RbZn2(HPO4)(PO4) [P-1], Al on Zn's site, site 2i at 0.11 0.12 0.77, in the growth that favours it most / r²SCAN with HSE06 band edges / midgap formation energy 0.47 eV
AlBN₂ [P3m1], +0.75% biaxial strain in the (0001) plane / PET-OMat-S (machine-learned potential) / energy relative to the unstrained structure 1.506 meV per atom / half-trace of the in-plane stress tensor (compression negative) 3.790 GPa
CdAsO₂Cl [P2₁/m] / DD-r²SCANH with spin-orbit coupling / theoretical energy gap 4.77 eV
Zr2Si [I4/mcm] / r2SCAN / mean atomic volume 19.4 Å3/atom; vs measured: volume 19.39 Å³/atom (diffraction)
Te3Se [Im-3m] / r²SCAN+rVV10 / B_0 62 GPa
Ti4AlC2Se [P-6m2] / r2SCAN / average volume of titanium atoms by Bader partitioning 9.6 Å³ / average volume of aluminum atoms by Bader partitioning 23.5 Å³ / average volume of carbon atoms by Bader partitioning 13.6 Å³ / average volume of selenium atoms by Bader partitioning 20.4 Å³
RbSbSe₂ [P1̄] / r²SCAN+rVV10 / centre of gravity of the occupied Se 4p states with respect to the top of the valence band -1.69 eV
TaCoSi [F4̄3m] / LDA / mean atomic volume 14.1 Å3/atom